DFT results

With DFT-PBEsol, we obtain for LiLaOSe [P4/nmm] a static dielectric constant of 17.1.
Calculations on Ta2GaF11 [Ibam] with DFT-r2SCAN yield an energy above the convex hull of 58 meV atom⁻¹, an atomisation energy per atom of 5.22 eV atom⁻¹, a theoretical density of 4.50 g/cc and a spin-orbit-corrected formation energy per atom of -3.189 eV atom⁻¹.
With DFT-HSE06, we obtain for a boron vacancy in Tb3WO9B [P63] (remark: 4f levels left out) a triple donor level (+3/+2) above E_v of 0.66 eV, a triple donor level (+3/+2) below E_c of 4.20 eV, a double donor level (+2/+1) above E_v of 1.18 eV, a double donor level (+2/+1) below E_c of 3.68 eV, a transition level (+1/-1) above E_v of 2.47 eV and a transition level (+1/-1) below E_c of 2.39 eV.
Calculations on columbite-type Nb2NiO6 with r²SCANh yield a formation enthalpy of -2.64 eV atom⁻¹.
Calculations on RuCo7 [Fm-3m] with DFT-r2SCAN yield an unscreened Drude ħω_p of 5.60 eV, a lowest plasmon energy ħω_pl of 11.15 eV, a negative of the ratio of the real to the imaginary part of the permittivity at 633 nm of 0.31, a solar absorptivity of the opaque material of 32 %, a visible light transmittance of a 10 nm film of 17 % and an avg. Im ε_inter for λ from 800 to 2500 nm of 47.
Calculations on electrons in FeSr2H6 [Fm-3m] with r²SCAN + SOC yield a S at carrier concentration 1e+18 cm⁻³ and T = 900 K of -768 uV/K, a S at carrier concentration 1e+19 cm⁻³ and T = 900 K of -570 uV/K, a S at carrier concentration 1e+20 cm⁻³ and T = 900 K of -373 uV/K and a S at carrier concentration 1e+21 cm⁻³ and T = 900 K of -184 uV/K.
Calculations on Fe4Sc3Ge4 [Immm] with DFT-r2SCAN yield a mean atomic volume of 15.9 Å³ per atom.
With WC, we obtain for a (1 0 0)-oriented surface of Pd3W [I4/mmm] (thickness t = 7.7 Å) (remark: doubtful: it includes the strain energy of another functional's geometry) a specific surface energy of 2.53 J/m2.
With derived from diffusion Monte Carlo on cohesion (with LDA's fixed nodes) and from the RPA on formation and cohesion (on r²SCAN's orbitals), we obtain for Ba3SeO6 [R-3] a cohesive-energy deficit in the random-phase approximation (RPA) of 0.13 eV atom⁻¹.
Calculations on a-B0.42Zn0.4Si0.18O1.39 with r²SCAN+rVV10 (remark: a learned potential made the glass) yield a dielectric constant (electronic part) of 2.80 and a zero-frequency dielectric constant of 7.28.
With DFT-r2SCAN, we obtain for ZnAu6Pd5 [Cmmm] (remark: metallic, and in good metals electrons carry most of the heat) a B/G ratio of 4.73, a longitudinal wave speed c_L of 3.70 km s⁻¹, a S-wave velocity V_S of 1.50 km s⁻¹, an average sound velocity of 1.70 km s⁻¹, a T_D of 201 K and a minimum lattice thermal conductivity of 0.59 W/(m K).
Calculations on NiKIO6 [P312] with DFT-r2SCAN (remark: signs depend on the cell's orientation) yield a piezo coefficient d14 of -4.0 pC/N and a piezo coefficient d22 of -2.3 pC/N.
With r²SCANh, we obtain for CaZn15S16 [Pm] a calculated VBM–CBM gap of 3.43 eV.
Calculations on Mg3CrHf2N6 [C2/m] with DFT-r2SCAN yield an electric field gradient (EFG) V_zz at chromium nuclei of 2.80 ×10²¹ V/m², a (V_xx − V_yy)/V_zz at the Cr site of 0.66, a size of the Cr NMR quadrupolar coupling C_Q of 10.2 MHz, a frequency of the uppermost Cr NQR line of 5.44 MHz, an electric field gradient (EFG) V_zz at hafnium nuclei of -3.77 ×10²¹ V/m² and a (V_xx − V_yy)/V_zz at the Hf site of 0.66.
Calculations on CuAgCdSiSe2Te2 [Ama2] with DFT-r2SCAN yield a harmonic average of the effective mass of holes over crystal directions of 0.320 m₀ and a configurational energy (C2 ordering taken as zero) of 8.209 meV atom⁻¹.
With DFT-HSE06, we obtain for the (110) surface of CaMgYZn [P4mm] (5.0 Å film) a calculated VBM–CBM gap of 0.00 eV.
Calculations on ordered Ba0.25Sr0.75O [Pm-3m] (under an applied pressure of 6 GPa) with rigid-ion Morse (force field) yield a mean atomic volume of 16.8 Å³ per atom.
With DFT-PBEsol, we obtain for Fe6HfGe6 [P6/mmm] a mean atomic volume of 13.1 Å³ per atom. When it is measured, the volume is 13.47 Å³/atom (diffraction).
With DFT-HSE06, we obtain for Li8OS3 [I4/mmm] a calculated direct band gap of 4.25 eV.
With MS1, we obtain for LaHfSbO6 [P312] (+1% biaxial strain in the (11-20) plane, other dimensions held) a calculated VBM–CBM gap of 3.78 eV.
With DFT-r2SCAN, we obtain for IrRuAlO6 [P-31c] an average net Bader charge per Al atom of 2.59 e, an average net Bader charge per Ru atom of 2.04 e, an average net Bader charge per Ir atom of 1.89 e and an average net Bader charge per O atom of -1.09 e.
With DFT-r2SCAN, we obtain for a PdPb2/Ge(111) Schottky contact an areal energy density of the interface of 0.50 J/m2.
With r²SCAN with HSE06 band edges, we obtain for an oxygen vacancy in Zr3GeO8 [I-42m] (Wyckoff position 8i (0.21, 0.21, 0.41), at the chemical potential limit that most favours the defect) (remark: further charges may be stable) a defect formation energy at the valence band maximum (q = +2) of -4.32 eV, a defect formation energy at the valence band maximum (q = +1) of -1.00 eV, a defect formation energy at the valence band maximum (q = 0) of 1.50 eV, a defect formation energy at the valence band maximum (q = -1) of 6.66 eV and a defect formation energy at the valence band maximum (q = -2) of 12.16 eV.
With G0W0 from r²SCAN, we obtain for orthorhombic Ca2Ge (geometry: r2SCAN) a calculated VBM–CBM gap of 0.95 eV.